Computed values

Calculations on wurtzite cadmium oxide (+3% (101̄0) biaxial strain) with r²SCAN (remark: without LO-TO splitting) yield a highest-frequency Γ mode without LO–TO splitting of 445 cm^-1. Experimentally, unstrained CdO (rocksalt, Fm-3m) has a highest zone-centre phonon of 262 cm⁻¹ (infrared measurements).

Calculations on BaLaAlO₄ [P2₁2₁2₁] with r²SCAN yield a low-frequency dielectric constant of 19.5.

Calculations on O3-type sodium chromium disulfide with r²SCAN yield a bulk/shear modulus ratio of 1.51, a longitudinal wave speed c_L of 6.19 km/s, a S-wave velocity V_S of 3.67 km/s, a mean sound velocity v_m of 4.06 km/s, a T_Debye of 463 K and a minimum lattice contribution to the thermal conductivity of 1.1 W/(m K).

With HSE, we obtain for W₃Zn₂CdMg₆ [Fmmm] a formation energy from the elements of 0.65 eV per atom.

With r²SCAN, we obtain for Ba₅MnN₅ [C2/m] a distance between the nearest manganese and nitrogen atoms of 1.72 Å and a distance between the nearest barium and nitrogen atoms of 2.58 Å.

Calculations on K₂AlH₅ [P4/mmm] with r2SCANh yield a calculated band gap of 3.32 eV.

Calculations on LaAsO₄ (lanthanum arsenate) [I4₁/amd] with GGA-PBEsol yield a lowest zone-centre optic mode frequency (negative when imaginary) of 84.56 cm^-1, a mean κ_lat (T = 300 K) of 8.420 W/(m K), a lattice thermal conductivity perpendicular to the c axis at 300 K of 7.367 W/(m K), a κ_L,c(300 K) of 10.53 W/(m K) and an isotopically pure lattice thermal conductivity κ_pure at 300 K, averaged over x, y and z of 8.427 W/(m K).

Calculations on Mg₂Ir₃P [R3̄m] with r²SCAN yield an ε_2^inter(0.5 eV) of 75, an ε_2^inter(0.75 eV) of 57, an ε_2^inter(1 eV) of 43, an ε_2^inter(1.25 eV) of 31, an ε_2^inter(1.5 eV) of 34 and an ε_2^inter(2 eV) of 25.

Calculations on ZrGeO4 [Cmmm] (-2.25% uniaxial strain along [100], other dimensions held) with r²SCAN yield a total energy per atom referenced to zero strain of 9.180 meV atom⁻¹ and a σ (uniaxial, tension positive) of -11.44 GPa.

Calculations on electrons trapped by the film itself in SiO₂ glass (site average) with HSE (remark: this method failed its lab check; a learned potential made the glass; HSE06 spreads holes too much in silica) yield an effective electron–electron correlation energy U (charge state -1) of -0.98 eV.

With r²SCAN, we obtain for the neutral V_Y defect in Y₅Si₄ [Pnma] (Y-rich growth conditions, 4c site at fractional coordinates (0.14, 0.25, 0.01)) an energy of formation with atoms fixed at their unrelaxed positions of 2.22 eV and a net moment change of -2.9 μ_B.

Calculations on NbTiSe₄ [Cmmm] with LDA yield an average volume per atom of 22.3 Å³ per atom.

With HSE06 + SOC, we obtain for n-type carriers in Rh₆Sn₅B₂ [P6̄2m] a Seebeck coefficient α for a doping density of 1e+18/cm³ at 300 K of 5 μV K⁻¹, a Seebeck coefficient α for a doping density of 1e+19/cm³ at 300 K of 5 μV K⁻¹, a Seebeck coefficient α for a doping density of 1e+20/cm³ at 300 K of 4 μV K⁻¹ and a Seebeck coefficient α for a doping density of 1e+21/cm³ at 300 K of -1 μV K⁻¹.

Calculations on GdMoO4F [P21/c] with r²SCAN yield a bulk/shear modulus ratio of 2.36, a longitudinal wave speed c_L of 4.94 km/s, a S-wave velocity V_S of 2.57 km/s, a mean sound velocity v_m of 2.88 km/s, a T_Debye of 352 K and a minimum lattice contribution to the thermal conductivity of 0.95 W/(m K).

With r2SCAN+rVV10, we obtain for the (130) Mg₂ZnO₃ surface [Immm] an E_vac − E_VBM (semilocal DFT) of 5.10 eV and a surface χ (semilocal DFT) of 1.45 eV.

Calculations on Sr₂NpHfS₆ [P2₁/c] with r²SCAN yield an average volume per atom of 24.9 Å³ per atom.